Simulation summary

Within r2SCAN+U+rVV10, SnV3Cl8 (space group R-3m) is found to have an energy above the convex hull of 64 meV atom⁻¹, a crystallographic density D$_x$ of 3.22 g/cm³ and a ΔE$_f$ with SOC of -1.435 eV atom⁻¹.

Within DFT (r2SCAN), monoclinic Ba$_2$PrRuO$_6$ (space group C2/m) is found to have an rms vibrational amplitude of barium along a single axis at T = 298 K of 0.097 Å, an rms vibrational amplitude of praseodymium along a single axis at T = 298 K of 0.067 Å, an rms vibrational amplitude of ruthenium along a single axis at T = 298 K of 0.057 Å and an rms vibrational amplitude of oxygen along a single axis at T = 298 K of 0.111 Å.

amorphous silicon magnesium yttrium oxide (Mg/(Si+Mg+Y) = 0.36, Y/(Si+Mg+Y) = 0.09) was studied in DFT (r2SCAN) (remark: a learned potential made the glass), where its total dielectric constant (electronic + ionic) equals 7.69.

Within r2SCAN+U, triclinic Fe$_5$(PO$_4$)$_4$ (space group P-1) is found to have a crystallographic density D$_x$ of 3.76 g/cm³ and a decomposition energy ΔE$_d$ (compound minus competing phases) of 27 meV atom⁻¹.

Within rVV10, trigonal Hf$_2$SnS$_3$Se$_3$ (space group P3m1) (-3% (0001) biaxial strain) is found to have a minimum optical phonon frequency ω$_{min}$ at the Γ point (imaginary modes negative) of 18.77 cm^-1.

rhombohedral CaMg$_2$Ag$_4$Zn (space group R-3m) was studied in DFT (r2SCAN), where its n(Ag 4d) per atom summed over filled states equals 9.9, its centre of gravity of the occupied Ag 4d states with respect to the Fermi energy equals -5.27 eV, its n(Zn 3d) per atom summed over filled states equals 10 and its centre of gravity of the occupied Zn 3d states with respect to the Fermi energy equals -7.67 eV.

Within DFT (r2SCAN), Va$_{Te}$-mediated P$_{Te}$ diffusion in zinc-blende ZnTe (1- charge state) is found to have a 3D migration energy barrier E$_m$ of 2.45 eV and an energy of the highest-lying transition state in which the impurity atom moves of 2.45 eV.

Within hybrid DFT (HSE06), monoclinic C$_{12}$H$_{10}$O$_2$ (space group P2$_1$/c) is found to have a calculated smallest valence-to-conduction band separation at the same k-point of 3.27 eV and a calculated band-gap energy (incl. SOC) of 3.27 eV.

ReO3-type molybdic oxide (space group Pm-3m) was studied in DFT (r2SCAN), where its cell volume per atom equals 13.6 Å^3/atom. In experiments on MoO3 (Pnma), the volume is 12.69 Å³/atom (diffraction).

trigonal NiSbAsO$_6$ (space group P-31c) was studied in r2SCAN+U, where its Ni c-axis RMS displacement at 298 K equals 0.072 Å, its square root of the mean-square displacement (MSD) of Ni along an axis normal to c at 298 K equals 0.069 Å, its Sb c-axis RMS displacement at 298 K equals 0.067 Å, its square root of the mean-square displacement (MSD) of Sb along an axis normal to c at 298 K equals 0.050 Å, its As c-axis RMS displacement at 298 K equals 0.061 Å and its square root of the mean-square displacement (MSD) of As along an axis normal to c at 298 K equals 0.052 Å.

Li on Be's site in alpha-BeI2 (space group Ibam) was studied in r2SCAN+rVV10 with HSE06 band edges (remark: further charges may be stable), where its acceptor level (-/0) above E$_v$ equals 1.27 eV and its acceptor level (-/0) below E$_c$ equals 3.51 eV.

rock-salt ZrN (space group Fm-3m) was studied in DFT (LDA), where its E$_{form}$ equals -2.14 eV atom⁻¹. When it is measured, the formation enthalpy is -365.5 kJ/mol (B1).

PrCrO4 (space group I41/amd) was studied in r2SCAN+U, where its net magnetic moment excluding 4f moments equals 0.00 μB per formula unit.

Within r2SCAN+U+rVV10, monoclinic Ni$_2$CoCl$_6$ (space group C2/m) is found to have a minimum nickel–chlorine bond distance d$_{min}$ of 2.40 Å and a minimum cobalt–chlorine bond distance d$_{min}$ of 2.43 Å.

Positive charge carriers (holes) in monoclinic yttrium oxyorthogermanate (space group C2/c) was studied in r2SCAN + SOC, where its Seebeck coefficient (1e+18 cm⁻³ doping, 900 K) equals 769 uV/K, its Seebeck coefficient (1e+19 cm⁻³ doping, 900 K) equals 571 uV/K, its Seebeck coefficient (1e+20 cm⁻³ doping, 900 K) equals 372 uV/K and its Seebeck coefficient (1e+21 cm⁻³ doping, 900 K) equals 171 uV/K.

weberite-type cadmium pyroantimonate was studied in hybrid DFT (HSE06), where its calculated smallest valence-to-conduction band separation at the same k-point equals 2.53 eV, its calculated band-gap energy (incl. SOC) equals 2.53 eV and its calculated minimum direct band gap with spin-orbit coupling equals 2.53 eV.

monoclinic Ca$_4$BiSbI$_2$ (space group P2/m) was studied in r2SCAN+rVV10, where its n(Bi 6s) per atom summed over filled states equals 1.8, its barycentre of the filled part of the Bi 6s band referenced to the valence band edge E$_v$ equals -9.71 eV, its n(Bi 6p) per atom summed over filled states equals 5.0, its barycentre of the filled part of the Bi 6p band referenced to the valence band edge E$_v$ equals -0.99 eV, its n(Sb 5s) per atom summed over filled states equals 1.8 and its barycentre of the filled part of the Sb 5s band referenced to the valence band edge E$_v$ equals -8.17 eV.

tetragonal Al$_2$SiSe (space group I-42d) was studied in DFT (r2SCAN), where its average on-site IFC (Al) equals 140 N/m, its average on-site IFC (Si) equals 191 N/m and its average on-site IFC (Se) equals 119 N/m.

trigonal LaPtSbO$_6$ (space group P-31m) was studied in LC-ωPBE (remark: doubtful: it includes the strain energy of another functional's geometry), where its relative energy vs. P312 ordering equals 58.59 meV atom⁻¹.

Within r2SCAN+U, monoclinic CaLaCrTaO$_6$ (space group Pc) is found to have a magnitude of the La quadrupole coupling constant of 51.2 MHz, a highest-frequency La NQR line of 10.2 MHz, a principal component of the electric field gradient at the chromium site of -3.07 ×10²¹ V/m², an EFG asymmetry (Cr) of 0.34, a magnitude of the Cr quadrupole coupling constant of 11.1 MHz and a highest-frequency Cr NQR line of 5.67 MHz.

Within DFT (r2SCAN), tetragonal Ta$_4$ZnSi (space group I422) is found to have a real part of the dielectric constant at a wavelength of 633 nm of 6.6 and an ε$_2$ at 633 nm of 22.

Within DFT (r2SCAN), tetragonal Sr$_2$Rh$_4$SnBi$_3$ (space group P-4m2) is found to have a bulk modulus of 89 GPa.

ZrPd6Ag (space group P4/mmm) was studied in DFT (r2SCAN), where its bulk modulus equals 166 GPa.

tetragonal Y$_2$AgSb$_4$ (space group P-4m2) was studied in r2SCAN+rVV10, where its lightness in the CIE L*a*b* color space equals 71, its redness (a*) equals 4, its b* value equals -2 and its CIELAB chroma C* equals 4.